Benchmark for trigonal Te (P3121)

Debye temperature. In the lab it is 153 K (trigonal), 152 K (calorimetric, low-temperature limit) and 153.15 K. Calculations give 138.5 K with r²SCAN, 160.5 K with r2SCAN+D3(BJ), 200.7 K with PBE+D4, 202.6 K with LDA, 144.7 K with PET-OMat-S+D3(BJ) (machine-learned potential), 156.5 K with r2SCAN+D3(BJ)-ATM, 118.1 K with PET-MAD-S 1.6 (machine-learned potential), 126.7 K with PET-MAD-S 1.6+D3(BJ) (machine-learned potential), 184.9 K with PBE+D3, 197 K with PBE+D3(BJ), 154.2 K with r2SCAN+D4, 157.1 K with PBE, 152.5 K with PBE+SOC and 195.9 K with PBEsol.

Heat capacity at 300 K. Experiment gives 25.5 J/(mol K) (heat capacity, 293 K). Calculations give 25 J/(K mol Te) with r2SCAN+rVV10 and 24.9 J/(K mol Te) with r2SCAN+rVV10, quasi-harmonic to first order, at constant pressure, with the electrons' part, if any.

C12. Measurements give 8.45 GPa (single crystal) and 9 GPa (single crystal, 293 K, ultrasonic). Calculations give 15.15 GPa with LDA, 13.67 GPa with PBE+D4, 9.99 GPa with AM05, 8.11 GPa with r2SCAN+rVV10, 13.1 GPa with PBEsol, 18.83 GPa with SevenNet-l3i5 (machine-learned potential), 20.6 GPa with PET-OMat-S+D3(BJ) (machine-learned potential), 8 GPa with r2SCAN+rVV10 and r2SCAN, 8.95 GPa with PET-MAD-S 1.6 (machine-learned potential), 11.38 GPa with PBE+D3, 6.91 GPa with r2SCAN+D3(BJ)-ATM, 5.24 GPa with r²SCAN, 6.91 GPa with PBE and 6.68 GPa with RPBE+D3.

Static dielectric constant. Measurements give 39.5 (trigonal) and 35 (approximate). Calculations give 43.3 with r²SCAN and 43.3 with r2SCAN and r2SCAN+rVV10.